First-principles data

| Compound | Symmetry | System | observed | Functional | Remark | Result |
|---|---|---|---|---|---|---|
| MnNi₄Sb | C2/m | - | - | r²SCAN | - | shear modulus G 67.3 GPa; E-modulus 178 GPa; ν 0.32; density 9.14 g/cc; bulk modulus (K) 167 GPa; A^U 0.67 |
| C₁₇H₁₃ClCuN₂O₆ | P-1 | - | - | r2SCAN+rVV10 | - | size of the Cl NMR quadrupolar coupling CQ 1.21 MHz; position of the highest-frequency peak in the chlorine NQR spectrum 0.682 MHz |
| CsTlBr2 | R-3m | - | - | r2SCAN+rVV10 | - | electron DOS effective mass 0.48 mₑ; 300 K effective density of conduction-band states NC 8.3e+18 per cm³; ΔE to next CB 1.85 eV; hole mass 2.4 mₑ; mdh* 7.0 mₑ; 300 K effective density of valence-band states NV 4.7e+20 per cm³ |
| potassium manganate | Pnma | - | Curie-Weiss temperature -7 K | r2SCAN+U | - | Curie temperature (Tc) 3.0 K; mean-field ordering temperature 5.3 K; TCW 5.3 K; spin-wave bandwidth 7.2 meV; magnon stiffness constant D 5.9 meV Å²; Aex 0.02 pJ/m |
| (10-10) TaRu₇ surface | P-6m2 | - | - | r²SCAN | - | surface formation energy 2.81 J m⁻² |
| Fe₆In₂SnPb₃ | Imm2 | at p = 9 GPa | - | HSE12 | not the ground state | near-Fermi-level density of states (DOS, window half-width ≈ 0.4 eV) 0.283 states/eV per atom; DOS spin polarization near EF -5.48 %; max. atomic spin moment ms 2.936 Bohr magnetons |
| Ti₂AgAu | P4mm | - | - | r²SCAN | - | elastic constant C11 188 GPa; elastic constant C12 120 GPa; elastic constant C13 120 GPa; elastic constant C33 181 GPa; elastic constant C44 90.5 GPa; elastic constant C66 103 GPa |
| Zr₅AgBi₃ | P6₃/mcm | - | - | r²SCAN | - | D(EF) 0.46 per eV per atom |
| MgZn(SO₄)₂ | P2₁/c | - | - | GW (G0W0 from r2SCAN) | - | calculated band gap 8.40 eV |
| RuRh₃Ga₄ | P4/mmm | - | - | r²SCAN | - | average Bader volume of Ru 16.2 Å³; average Bader volume of Rh 16.2 Å³; average Bader volume of Ga 10.7 Å³ |
| LiSr₂Ge₃ | Fmmm | - | - | r²SCAN | - | absorptive part of the interband relative permittivity at 0.5 eV 9.2; absorptive part of the interband relative permittivity at 0.75 eV 12; absorptive part of the interband relative permittivity at 1 eV 12; absorptive part of the interband relative permittivity at 1.25 eV 10; absorptive part of the interband relative permittivity at 1.5 eV 8.0; absorptive part of the interband relative permittivity at 2 eV 11 |
| Li₆Cu₅AuAs₂OCl₂ | P4/mmm | - | - | SCAN | - | shear modulus G 26 GPa; E-modulus 67 GPa |
| AgZnInTe₃ | Cm | Sn(In) | - | r2SCAN+rVV10 with HSE06 band edges | - | trap level Et − Ev (1+/0) 0.65 eV; trap depth Ec − Et (1+/0) 0.37 eV; trap level Et − Ev (0/1−) 0.85 eV; trap depth Ec − Et (0/1−) 0.17 eV |
| CaNiAuSi₂ | I-4m2 | - | - | r²SCAN | without LO-TO splitting | highest optical phonon frequency at Γ 400 cm^-1 |
| KNaZnCl₄ | P2₁/m | - | - | r2SCAN+rVV10 | - | average net Bader charge per K atom 0.87 e; average net Bader charge per Na atom 0.89 e; average net Bader charge per Zn atom 1.15 e; average net Bader charge per Cl atom -0.73 e |
| TiNi₂Si₂ | P4/nmm | - | - | r²SCAN | - | near-Fermi-level density of states (DOS, window half-width ≈ 0.2 eV) 0.510 states/eV per atom |
| CuInZrTe₂Se | Cmcm | - | - | r2SCAN+rVV10 | - | absorption cross section per particle volume (C_abs/V) for a small sphere immersed in water, 400 to 700 nm 11 μm²/μm³; absorption cross section per particle volume (C_abs/V) for a small sphere immersed in water, 700 to 1350 nm 2.5 μm²/μm³ |
| L12 Ni₃Co | - | - | - | HSE | - | lowest zone-centre optic mode frequency (negative when imaginary) 197.6 cm^-1 |
| HfZrAlSi | Amm2 | - | - | GGA-PBEsol | - | density 7.48 g/cc; decomposition energy ΔEd (compound minus competing phases) 58 meV/atom; density of states at the Fermi level 0.50 per eV per atom |
| ScCoSb | P63mc | - | - | r²SCAN | - | net spin moment 0.00 Bohr magnetons per atom |
| Ca4Fe9O17 | P1 | - | - | r2SCAN+U+rVV10 | - | max. atomic moment 3.96 Bohr magnetons; saturation magnetic polarisation Js 0.47 T; magnitude of the spin polarization at the Fermi level 100 %; energy of the lowest non-ferromagnetic order relative to the ferromagnetic state -99 meV per magnetic atom |
| Cs2LiAlH6 | Fm-3m | - | - | HSE | - | V/N 15.0 Å³ per atom |
| α-barium pyrophosphate | - | - | volume 16.36 Å³/atom (296 K, diffraction) | r²SCAN | - | V/N 16.5 Å³ per atom |
| (112) Zr₄CoPd surface | I422 | - | - | r²SCAN | - | work function Φ 3.80 eV |
| BaCa3Mg4 | P4/mmm | - | - | r²SCAN | - | average Bader volume of Ba 34.2 Å³; average Bader volume of Ca 19.2 Å³; average Bader volume of Mg 44.9 Å³ |
| Sb2Te2Se | R3m | electrons | - | HSE06 + SOC | - | S (900 K, doping 1e+19 cm⁻³) -189 μV/K; S (900 K, doping 1e+20 cm⁻³) -201 μV/K; S (900 K, doping 1e+21 cm⁻³) -117 μV/K |
| Y2Zn17 | R-3m | +2.4% biaxial strain in the (0001) plane, other dimensions held | - | GGA-PBEsol | - | calculated band gap 0.00 eV |
| C15 TiCo2 | Fd-3m | Ga substituting for Ti, 1 in 8 | - | r²SCAN | - | ΔE_sub 0.61 eV |
| CrFe₃Rh₄ | P4/mmm | - | - | r²SCAN | - | D(EF) 0.58 per eV per atom |
| SrMg₂Zn₃ | Cmcm | - | - | r²SCAN | - | size of the Mg NMR quadrupolar coupling CQ 1.55 MHz; position of the highest-frequency peak in the magnesium NQR spectrum 0.429 MHz |
| Nb₄MoC₅ | R-3m | - | - | r²SCAN | - | formation energy -0.48 eV atom⁻¹ |
| CsCr₅S₈ | C2/m | at p = 0.5 GPa | CsCr5S8 (C2/m) at ambient pressure: volume 18.73 Å³/atom (diffraction) | GGA-PBEsol | - | V/N 18.3 Å³ per atom |